Calculated properties

DFT (r2SCAN) gives cubic Nb6 Ni1 Rh1 (#200) an average Bader charge of Nb of 0.50 e, an average Bader charge of Ni of -1.18 e and an average Bader charge of Rh of -1.81 e. DFT (r2SCAN) gives half-Heusler DyPtBi a formation enthalpy of -1.19 eV/atom. r2SCAN+rVV10 gives SiO<sub>2</sub>(100) [P4<sub>1</sub>2<sub>1</sub>2] deposited on Al(110) [Fm-3m] (remark: this method missed its lab check) an out-of-plane static dielectric constant of the film of 4.08. DFT (r2SCAN) gives orthorhombic Ag1 S1 Se1 Tl1 (#24) a V/N of 27.4 A^3/atom. DFT (r2SCAN) predicts that cubic Fe6 La12 Sb1 (#204) has a N(E<sub>F</sub>) including spin-orbit coupling of 0.97 per eV per atom. DFT (r2SCAN) gives CoIr (C2/m) (remark: metallic, and in good metals electrons carry most of the heat) a ratio of bulk modulus to shear modulus of 2.01, a longitudinal speed of sound of 5.20 km s⁻¹, a transverse sound velocity of 2.85 km s⁻¹, a v<sub>m</sub> of 3.17 km s⁻¹, a θ<sub>Debye</sub> of 404 K and a minimum lattice thermal conductivity κ<sub>min</sub> of 1.1 W/m-K. HSE06 + SOC predicts that hole carriers in trigonal O6 Rh1 Te1 Y1 (#163) (remark: The holes are so heavy that they may hop rather than move in bands, which the calculation assumes) has a thermopower S with 1e+18 carriers/cm³ at 300 K of 816 μV K⁻¹, a thermopower S with 1e+19 carriers/cm³ at 300 K of 617 μV K⁻¹, a thermopower S with 1e+20 carriers/cm³ at 300 K of 419 μV K⁻¹ and a thermopower S with 1e+21 carriers/cm³ at 300 K of 220 μV K⁻¹. r2SCAN+rVV10 gives amorphous Bi<sub>0.28</sub>Ti<sub>0.07</sub>Te<sub>0.65</sub>O<sub>1.86</sub> (remark: a learned potential made the glass) an electronic dielectric constant ε<sub>el</sub> of 4.70 and a static dielectric constant of 25.0. SCAN+rVV10 predicts that MnTe2 (Fd-3m) has a V/N of 26.9 A^3/atom. In experiments on MnTe2 (Pa-3), the volume is 27.89 Å³/atom (diffraction). r2SCAN+rVV10 gives orthorhombic O7 Re2 (#19) a V/N of 13.8 A^3/atom. Experimentally, it has a volume of 14.38 Å³/atom (diffraction). r2SCAN+D3(BJ) gives monoclinic Cu1 F3 (#12) (-2.4% biaxial strain in the (001) plane) (remark: doubtful) a unit cell dimension c of 4.799 Å and a lattice strain Δd/d<sub>0</sub> of the (001) planes of 1.584 %. DFT (r2SCAN) predicts that a (101)-oriented tetragonal Cu1 Ir2 O6 surface (#136) (terminated by half a layer of Cu, with O beneath) has a μ<sub>loc</sub> (topmost Cu atoms) of 0.22 μ_B. rVV10 gives orthorhombic As1 Ba2 O3 S3 Sc1 (#42) (remark: doubtful: it includes the strain energy of another functional's geometry) a formation enthalpy of -1.90 eV/atom. optB86b-vdW predicts that rhombohedral Ga1 In2 Te4 (#166) has a V/N of 29.5 A^3/atom. DFT (r2SCAN) predicts that rhombohedral F6 Pd1 Zr1 (#148) (at 300 K) has a lattice thermal conductivity κ<sub>L</sub> of 3.2 W/m-K, an isotopically pure lattice thermal conductivity of 3.2 W/m-K, a lattice thermal conductivity at a crystallite size of 100 nm of 2.7 W/m-K, a lattice component of thermal diffusivity of 1.4 mm²/s, a C<sub>V</sub> of 2.30 MJ/(m³ K) and a heat-capacity-weighted anharmonic linewidth (% of frequency) of 4.4. hybrid DFT (HSE06) gives S-site Br (Br<sub>S</sub>) in enargite-type Cu<sub>3</sub>PS<sub>4</sub> (site 4b at 0.24 0.67 0.62) a charge-state transition level (+/0) referenced to the VBM of 0.77 eV, a donor ionization energy (+/0) of 1.47 eV, an acceptor ionization energy (0/-) of 1.00 eV and a charge-state transition level (0/-) under the CBM of 1.24 eV. hybrid DFT (HSE06) gives orthorhombic Cl5 Cs2 I1 Pb2 (#38) a calculated band gap E<sub>g</sub> of 2.75 eV. DFT (r2SCAN) gives orthorhombic Al1 Pr1 Pt1 (#62) a ρλ product along the least favorable axis of 25.8 ×10⁻¹⁶ Ω m². r2SCAN with HSE06 band edges gives a vacant Ag site (Va<sub>Ag</sub>) in wurtz-stannite Ag<sub>2</sub>CdGeS<sub>4</sub> (in the growth that favours it most) a formation energy ΔE<sub>f</sub> with the Fermi level at the center of the bandgap of 0.25 eV. r2SCAN+rVV10 gives K2AgAs (Cmcm) a pressure coefficient of the band gap dE_g/dP of 4.3 meV/GPa, a calculated volumetric deformation potential of the energy gap of -0.11 eV, a calculated hydrostatic deformation potential of the lowest direct gap (dE/d ln V) of 0.45 eV and an incompressibility K of 25.0 GPa. Boltzmann equation in PET-MAD, on a structure that the potential relaxed and DFT didn't predicts that MgS (Fm-3m) (temperature: 300) has a Tr(κ<sub>L</sub>)/3 at 300 K (BTE, ML interatomic potential) of 17.85 W/m-K, a MLIP-BTE lattice thermal conductivity κ<sub>L</sub> in the best-conducting direction at 300 K of 17.85 W/m-K, a κ<sub>L</sub> along the lowest-κ direction at 300 K (MLIP, BTE) of 17.85 W/m-K, a κ<sub>L</sub> anisotropy (max/min) at 300 K from the phonon BTE with an ML potential of 1.00, a mean lattice contribution to the thermal conductivity at 300 K with all elements monoisotopic (Boltzmann equation, machine-learnt potential) of 18.81 W/m-K and a mean relative phonon linewidth at 300 K (BTE, machine-learning potential) of 1.31 %. DFT (r2SCAN) gives orthorhombic Rh1 Si1 V1 (#62) an average Bader volume of V of 10.5 Å³, an average Bader volume of Rh of 18.1 Å³ and an average Bader volume of Si of 12.7 Å³. DFT (r2SCAN) gives cubic In1 Rh1 Ru1 Sc1 (#216) an occupation n_3d per Sc atom of 1.7, a centroid of the occupied Sc 3d PDOS (E<sub>F</sub> = 0) of -2.06 eV, an occupation n_4d per Ru atom of 7.6, a centroid of the occupied Ru 4d PDOS (E<sub>F</sub> = 0) of -1.45 eV, an occupation n_4d per Rh atom of 8.4 and a centroid of the occupied Rh 4d PDOS (E<sub>F</sub> = 0) of -2.15 eV. r2SCAN + SOC gives hexagonal Au1 La3 Se7 Si1 (#173) a spin-splitting energy ΔE (VB) of 110 meV and a conduction-band spin splitting Δ<sub>c</sub> of 0.00 meV. DFT (r2SCAN) gives orthorhombic Bi1 O2 Tl1 (#57) a G-modulus of 13 GPa and a Young's modulus of 31 GPa. r2SCAN with its own U and V gives pyrite-type RuS<sub>2</sub> (#205) (on the r2SCAN structure) a calculated band gap E<sub>g</sub> of 1.67 eV. In the lab, it shows a band gap of 1.3 eV (single crystal, optical). r2SCAN+rVV10 predicts that monoclinic Br5 Cl1 Pu1 (#8) has a N(E<sub>F</sub>) including spin-orbit coupling of 0.26 per eV per atom. DFT (r2SCAN) predicts that neutral Cu in an interstitial position (Cu<sub>i</sub>) in orthorhombic Cd1 S1 Te2 Zn2 (#21) (24-atom cell) has a maximum displacement of a host atom from its unrelaxed position of 1.113 Å. DFT (LDA) predicts that Sc2AlGaN4 (C2/m) (-1.2% biaxial strain in the (001) plane) has an energy difference ΔE with respect to the unstrained lattice of 4.088 meV/atom and a mean in-plane normal stress in the tension-positive convention of -5.566 GPa. DFT (r2SCAN) gives rhombohedral B1 Ga4 P4 Sb1 (#160) a formation enthalpy of -0.18 eV/atom. PET-OMat-S (machine-learned potential) gives trigonal Be3 Hg2 S6 Zn1 (#156) (-3.6% biaxial strain in the (0001) plane, other dimensions held) (remark: without LO-TO splitting) an ω<sub>max</sub>(Γ) of 655 cm^-1. r2SCAN+rVV10 predicts that monoclinic Cu1 In2 Se4 (#12) has an ω<sub>p</sub> of 2.56 eV, an rms band velocity at the Fermi level of 5.69 ×10⁵ m/s, a bulk resistivity × electron mean free path of 44.0 ×10⁻¹⁶ Ω m², a lowest plasma frequency ω<sub>p</sub> of 0.53 eV, a largest principal value of ω<sub>p</sub> of 3.28 eV and a product of bulk resistivity and mean free path (ρ<sub>0λ</sub>) along the optimal axis of 28.0 ×10⁻¹⁶ Ω m².